Formula & Symmetry & Case & Theory & Remark & Result & measured \\
\hline
Al5As4Bi3In2 & No. 160 & +1.6% uniaxial strain along [1-100] & HISS & - & strain-induced change in total energy 2.142 meV atom⁻¹; uniaxial stress (tension positive) 1.470 GPa & - \\
CuLiMn3Se4 & No. 215 & - & r²SCAN & - & crystal density 4.49 g/cm^3; energy relative to the most stable decomposition products 13 meV atom⁻¹; crystal binding energy relative to isolated atoms 3.69 eV per atom & - \\
strontium orthostannate & No. 64 & O 1s core level & HSE & - & core-level-to-VBM binding energy difference 526.24 eV & - \\
Ag5F12Y2 & No. 12 & - & r²SCAN & - & CBM effective mass 29.00 m0 & - \\
Pt(NH3)2(NO2)2 & C2/m & - & r²SCAN+rVV10 & - & principal EFG component V_zz at the O site -20.6 ×10²¹ V/m²; O quadrupolar asymmetry parameter η_Q 0.67; absolute value of the nuclear quadrupole coupling constant of oxygen 12.7 MHz; O NQR frequency ν_NQR (highest line) 3.56 MHz & - \\
B4WY & No. 55 & hydrogen interstitial & HSE & - & ε(+1/0) − E_v 0.42 eV; donor ionization energy (+1/0) 0.00 eV & - \\
ordered Zr0.5Ti0.5V2 & No. 119 & - & r²SCAN & - & CIELAB lightness L* 83; a* value -1; CIELAB b* 0.00; C* value in CIELAB color space 1 & - \\
BaNiNpO6 & C2 & - & r²SCAN+U & - & E_hull 165 meV atom⁻¹; crystal density 6.26 g/cm^3 & - \\
F2H4KNa5 & No. 8 & - & r²SCAN+D3(BJ) & doubtful: it includes the strain energy of another functional's geometry & ΔE_mix vs. P-3m1 K3H2F and P-3m1 Na3H2F 26.66 meV atom⁻¹ & - \\
N2O3Zr3 & No. 63 & antisite nitrogen on the oxygen sublattice, site 4c at 0 0.75 0.25 & HSE & further charges may be stable & acceptor ionization energy (0/-1) 0.37 eV; E_c − ε(0/-1) 3.71 eV & - \\
calcite calcium carbonate & - & - & BLYP & - & bulk elastic modulus 71 GPa & bulk modulus 67 GPa (powder, synchrotron X-ray diffraction to 1.75 GPa) \\
YNb0.25Ta0.75O4 & No. 15 & randomly mixed alloy & HSE & - & computed E_gap with SO coupling 5.38 eV; computed smallest direct gap 5.73 eV; computed band-gap bowing 1.36 eV & - \\
CaLa2YFe & P4/mmm & - & r²SCAN & - & (ρλ)_max (worst transport axis) 42.4 ×10⁻¹⁶ Ω m² & - \\
Cr6Ge6Y & No. 38 & - & r²SCAN & - & largest on-site spin moment (sphere-integrated) 2.83 μ_B & - \\
Ti5HgB8 & P-6m2 & - & phonons alone in r²SCAN, at 300 K & - & r2SCAN electron mean free path at 300 K 22.5 nm & - \\
Cs2Pd3S4 & No. 69 & free carriers (electrons) & r²SCAN with spin–orbit coupling & - & Seebeck coefficient S at T = 600 K and doping concentration 1e+18 cm⁻³ -749 uV/K; Seebeck coefficient S at T = 600 K and doping concentration 1e+19 cm⁻³ -550 uV/K; Seebeck coefficient S at T = 600 K and doping concentration 1e+20 cm⁻³ -352 uV/K; Seebeck coefficient S at T = 600 K and doping concentration 1e+21 cm⁻³ -158 uV/K & - \\
La3FeInS7 & P63 & - & r²SCAN & - & formation energy per atom -1.82 eV per atom & - \\
FeGa2Si & No. 194 & -3.6% biaxial strain in the (0001) plane & PET-OMat-S (machine-learned potential) & - & frequency of the lowest Γ-point optical mode (negative values denote imaginary frequencies) 102.4 cm⁻¹ & - \\
K2C2O4·H2O & C2/c & electrons & HSE06 with spin–orbit coupling & The electrons are so heavy that they may hop rather than move in bands, which the calculation assumes & Seebeck coefficient S at T = 900 K and doping concentration 1e+18 cm⁻³ -790 uV/K; Seebeck coefficient S at T = 900 K and doping concentration 1e+19 cm⁻³ -592 uV/K; Seebeck coefficient S at T = 900 K and doping concentration 1e+20 cm⁻³ -392 uV/K; Seebeck coefficient S at T = 900 K and doping concentration 1e+21 cm⁻³ -189 uV/K & - \\
Cu2GaAl3 & P-4m2 & - & WC & - & formation energy per atom -0.18 eV per atom & - \\
La6P2SeS3 & C2/m & - & r²SCAN+rVV10 & - & CIELAB lightness L* 43; a* value -8; CIELAB b* -22; C* value in CIELAB color space 23 & - \\
MgO6RuSb & No. 102 & - & r²SCAN & - & phonon free energy F_ph(50 K) 75 meV atom⁻¹; phonon free energy F_ph(100 K) 74 meV atom⁻¹; phonon free energy F_ph(200 K) 68 meV atom⁻¹; phonon free energy F_ph(298 K) 55 meV atom⁻¹; phonon free energy F_ph(600 K) -19 meV atom⁻¹; phonon free energy F_ph(1000 K) -171 meV atom⁻¹ & - \\
Hf2RhAl3 & R-3m & - & r²SCAN & - & R(450 nm) 48 %; R(550 nm) 56 %; R(633 nm) 58 %; R(650 nm) 59 % & - \\
C28H34N4O4 & No. 2 & - & r²SCAN+rVV10 & - & E_hull 190 meV atom⁻¹; crystal binding energy relative to isolated atoms 4.80 eV per atom; crystal density 1.35 g/cm^3 & - \\
AgSb4 & No. 14 & - & r²SCAN+rVV10 & - & V/N 29.4 A^3/atom & - \\
wurtzite indium arsenide & - & +0.8% uniaxial strain along [0001] & GFN1-xTB (tight binding) & without LO-TO splitting & ω_max(Γ) 231 cm⁻¹ & InAs (P63mc): highest zone-centre phonon 217.2 cm⁻¹ (nanostructure, 78 K, Raman scattering) \\
CoTa & No. 63 & (010) facet, 8.3 Å film & r²SCAN & - & electronic density of states near the Fermi level (within about 0.2 eV) 1.031 states/eV per atom & - \\
magnesium boron nitride & No. 176 & - & LDA & - & frequency of the lowest Γ-point optical mode (negative values denote imaginary frequencies) 239.5 cm⁻¹; average ε_∞ 5.218; long-wavelength index of refraction (isotropic average) 2.284; linear birefringence (e-ray index minus o-ray index) -0.265 & - \\
titanium(III) oxide & No. 60 & - & r²SCAN+U & - & bulk elastic modulus 209 GPa & Ti2O3 (R-3c): bulk modulus 207.6 GPa (adiabatic) \\
wurtzite zinc oxide & - & indium dopant on a zinc site complexed with an indium dopant on a zinc site & HSE & - & total spin moment for q = +2 0 μ_B & - \\
Ru2Sc3Si4 & No. 12 & - & r²SCAN & - & V/N 16.5 A^3/atom & - \\
IrRh & No. 166 & Cu as a dilute alloying solute & r²SCAN & - & E_sol(Cu) 0.36 eV; E_sol(Cu) at the solubility limit 0.36 eV; relaxation volume of the Cu solute -2.0 Å3 & - \\